First-principles data

According to PBEsol+DMFT, Zr3MnO [Pm-3m] has a largest lasting magnetic moment of any d shell in the paramagnetic regime of 3.592 Bohr magnetons and an instantaneous d-shell moment (maximum over sites) of 3.745 Bohr magnetons.

According to r2SCAN+U, La2MgNiO6 [C2/m] has an electron effective mass of 1.30 m0.

At the HSE06+SOC level, Y3In3ZrSe8 [R-3m] shows a S (undoped, τ ∝ 1/DOS, 300 K) of 795 uV/K, a S (undoped, τ ∝ 1/DOS, 600 K) of 420 uV/K and a S (undoped, τ ∝ 1/DOS, 900 K) of 296 uV/K.

According to HSE06+SOC, holes in beta-C2S [P21/c] (remark: The holes are so heavy that they may hop rather than move in bands, which the calculation assumes) has a S (600 K, doping 1e+18 cm⁻³) of 815 uV/K, a S (600 K, doping 1e+19 cm⁻³) of 616 uV/K, a S (600 K, doping 1e+20 cm⁻³) of 418 uV/K and a S (600 K, doping 1e+21 cm⁻³) of 217 uV/K.

At the r²SCAN level, the (0 0 1) facet of Ba2TeF2 [I4/mmm] shows an E_surf of 0.60 J/m².

At the r²SCAN level, Mg2Au6Al [P42/mnm] shows a R at λ = 450 nm of 71 %, a R at λ = 550 nm of 79 %, a R at λ = 633 nm of 82 % and a R at λ = 650 nm of 82 %.

According to r2SCAN+rVV10, Bi and La on each other's sites in La4Bi3 [I-43d] (charge: 0) has a total energy change on exchanging the positions of two nearby atoms of 3.93 eV.

According to r²SCAN, Sc5Te [Cm] has a ρλ along the worst axis of 107 ×10⁻¹⁶ Ω m² and a transport spin polarization Pt of 4 %.

According to rev-vdW-DF2, NiAuSn4 [P21/c] has an electronic DOS in a window of about ±0.4 eV centered on the Fermi energy of 0.434 states/eV per atom.

According to r2SCAN+U, Na3MnSiO4(BO3) [P21/m] has a n(O 2p) per atom summed over filled states of 5.1 and a centroid of the occupied O 2p PDOS (E_VBM = 0) of -2.40 eV.

At the HSE06 level, ScCuZnAl [F-43m] (remark: without LO-TO splitting) shows a top zone-centre optical mode of 266 cm^-1.

According to r2SCAN+U, SrMoO3 [P-1] has an average partial charge on strontium by Bader partitioning of 1.63 e, an average partial charge on molybdenum by Bader partitioning of 2.33 e and an average partial charge on oxygen by Bader partitioning of -1.32 e.

According to r2SCAN with HSE06 band edges, H in an interstitial position in bismuth orthoborate [P21/c] has a transition level ε(-/+) measured from the VBM of 2.74 eV and a transition level ε(-/+) measured down from the CBM of 1.69 eV.

According to r²SCAN, Y4NiCu3 [Pmm2] has a R at λ = 450 nm of 48 %, a R at λ = 550 nm of 58 %, a R at λ = 633 nm of 59 % and a R at λ = 650 nm of 59 %.

According to r²SCAN, W6Mo3Cr [P21/m] has a Fermi-level DOS including spin-orbit effects of 0.44 per eV per atom.

According to r²SCAN, the (1 1 0) facet of In7GaO12 [C2/c] (InO2 termination above In2O2 and, on the other side, In termination above 3 O) has a mean specific surface energy of 1.31 J/m², a filled surface-state position with respect to the VB maximum of 0.35 eV and a mean tensile surface stress τ (in-plane average) of 1.9 N/m.

At the r2SCAN+rVV10 level, Pt2TeSe3 [C2/m] shows a cell volume per atom of 24.2 Å³/atom.

At the r2SCAN+rVV10 with HSE06 band edges level, Se on In's site in In2Se2S [I41md] (remark: further charges may be stable) shows an unpaired-spin count for q = +1 of 0.00, an unpaired-spin count for q = 0 of 1, an unpaired-spin count for q = -1 of 0.00 and an unpaired-spin count for q = -3 of 0.00.

At the HSE06 level, TlHgPF6 [Cm] shows a calculated electronic band gap of 2.86 eV.

At the r²SCAN level, Ti4InAlN2 [P-6m2] shows a ħω_p (intraband, unscreened) of 3.46 eV, a lowest of the three principal unscreened plasma energies of 2.79 eV, an energy of the lowest-lying plasmon of 14.78 eV, a total solar absorptance of an opaque surface of 47 %, a T_lum (film thickness 10 nm) of 21 % and a width of the photon-energy range with hyperbolic dispersion of 0.00 eV.

According to HSE06, CaAg2Te2 [P-3m1] has a calculated minimum direct energy gap of 1.83 eV, a calculated electronic band gap Eg with SOC included of 1.56 eV and a calculated Eg^dir (with SOC) of 1.56 eV.

According to PET-OMAD-S (machine-learned potential), Zn2Cd3S3Te2 [R3m] has a lowest q = 0 optical phonon frequency ν_opt (minus sign if imaginary) of 26.53 cm^-1.

At the r²SCAN level, MnPt2Zn6 [C2/m] shows a Fermi-level DOS including spin-orbit effects of 0.27 per eV per atom and a cohesive energy Ec including the spin-orbit interaction of 2.83 eV atom⁻¹.

At the r2SCAN+U level, Rb3K3PuI8 [R-3m] shows a calculated minimum direct energy gap of 1.00 eV and a calculated electronic band gap Eg with SOC included of 0.60 eV.

According to optB88-vdW, Ba2PtAu [Amm2] has an electronic DOS in a window of about ±0.2 eV centered on the Fermi energy of 0.514 states/eV per atom and an average band velocity magnitude at EF of 5.491 10⁵ m/s.

According to r2SCAN+rVV10, Rb2TiI4F2 [C2/m] has an electron effective mass of 2.50 m0.

According to r2SCAN shifted to the HSE06 gap+SOC, SrPtWO6 [P312] has an ordinary refractive index at 589 nm of 2.36 and an index of refraction for c-polarized light (589 nm) of 2.07.

At the r²SCAN level, CuPd2S4 [Cmmm] shows a cell volume per atom of 17.6 Å³/atom.

At the r2SCAN+U level, Ti 2p3/2 core electrons in CaTi2O4 [Cmcm] shows an EB measured from E_VBM of 457.15 eV.

According to r2SCAN+rVV10, glassy Se0.63Sb0.32Ge0.05 (remark: a learned potential made the glass; this method failed its lab check; its conductivities tend to be low) has a κAF at 300 K of 0.166 W/(m K) and a thermal diffusivity a (T = 300 K) of 0.126 mm²/s.

According to r2SCAN+rVV10, the Tc(0001) [P63/mmc]/YOF(0001) [R-3m] interface (remark: this method failed a lab check: work of separation) has a work of separation per unit area of 0.68 J/m².

At the HISS level, trititanium aluminide [P63/mmc] (+1.2% biaxial strain in the (10-10) plane) shows a cell volume per atom of 16.5 Å³/atom. As measured, unstrained Ti3Al (P63/mmc) has a volume of 16.72 Å³/atom (300 K, diffraction).